AlNaS2 [I4/mcm] was studied in G0W0 with the Bethe-Salpeter equation (from r²SCAN) (remark: estimated for the indirect exciton, with the direct one at 5.26 eV), where its computed optical gap E_opt from G_0W_0 plus the Bethe-Salpeter equation equals 5.00 eV.
Within G0W0 with the Bethe-Salpeter equation (from r²SCAN), In3YCl6 [P21/c] (remark: estimated for the indirect exciton, with the direct one at 4.16 eV) is found to have a computed optical gap E_opt from G_0W_0 plus the Bethe-Salpeter equation of 3.96 eV.
ScYH2Br4 [Pm] was studied in G0W0 with the Bethe-Salpeter equation (from r²SCAN) (remark: estimated for the indirect exciton, with the direct one at 4.25 eV), where its computed optical gap E_opt from G_0W_0 plus the Bethe-Salpeter equation equals 4.14 eV.
Within G0W0 with the Bethe-Salpeter equation (from r²SCAN), ScHCl2 [P63/mmc] is found to have a computed optical gap E_opt from G_0W_0 plus the Bethe-Salpeter equation of 4.42 eV, a lowest direct exciton energy (G0W0+BSE) of 4.45 eV and a computed exciton binding energy Eb accounted for in the optical band gap of 0.64 eV.
When BaTiO3 (tetragonal, P4mm) is measured, the band gap is 3.26 eV (298 K). Within G0W0 with the Bethe-Salpeter equation (from r²SCAN), rhombohedral BaTiO3 [R3m] (remark: estimated for the indirect exciton, with the direct one at 4.22 eV) is found to have a computed optical gap E_opt from G_0W_0 plus the Bethe-Salpeter equation of 3.82 eV.
Within G0W0 with the Wannier-Mott model (from r²SCAN), Sr3Ga4O9 [P-1] (remark: with the binding by the Wannier-Mott model) is found to have a computed optical gap E_opt from G_0W_0 plus the Bethe-Salpeter equation of 5.02 eV.
Within G0W0 with the Wannier-Mott model (from r²SCAN), Zn14As2S17 [Cm] (remark: with the binding by the Wannier-Mott model) is found to have a computed optical gap E_opt from G_0W_0 plus the Bethe-Salpeter equation of 2.26 eV.
Within G0W0 with the Bethe-Salpeter equation (from r²SCAN), LiB3O5 [Pna21] is found to have a computed optical gap E_opt from G_0W_0 plus the Bethe-Salpeter equation of 10.53 eV, a lowest direct exciton energy (G0W0+BSE) of 10.54 eV and a computed exciton binding energy Eb accounted for in the optical band gap of 0.87 eV.
Within G0W0 with the Bethe-Salpeter equation (from r²SCAN), TaHg3OF5 [P1] is found to have a computed optical gap E_opt from G_0W_0 plus the Bethe-Salpeter equation of 3.66 eV, a lowest direct exciton energy (G0W0+BSE) of 3.72 eV and a computed exciton binding energy Eb accounted for in the optical band gap of 0.49 eV.
Within G0W0 with the Bethe-Salpeter equation (from r²SCAN), AlMg2LiF8 [Cmm2] is found to have a computed optical gap E_opt from G_0W_0 plus the Bethe-Salpeter equation of 11.32 eV, a lowest direct exciton energy (G0W0+BSE) of 11.32 eV and a computed exciton binding energy Eb accounted for in the optical band gap of 1.43 eV.
Within G0W0 with the Bethe-Salpeter equation (from r²SCAN), CsNa2PS4 [I-42m] is found to have a computed optical gap E_opt from G_0W_0 plus the Bethe-Salpeter equation of 4.01 eV, a lowest direct exciton energy (G0W0+BSE) of 4.01 eV and a lowest singlet exciton binding energy based on G0W0 quasiparticle energies of 0.96 eV.
Measurements on ZrBaO3 (Pm-3m) find a band gap of 5.0 eV (perovskite, powder, optical spectroscopy). cubic ZrBaO3 [Pm-3m] was studied in G0W0 with the Bethe-Salpeter equation (from r²SCAN) (remark: estimated for the indirect exciton, with the direct one at 5.14 eV), where its computed optical gap E_opt from G_0W_0 plus the Bethe-Salpeter equation equals 4.83 eV.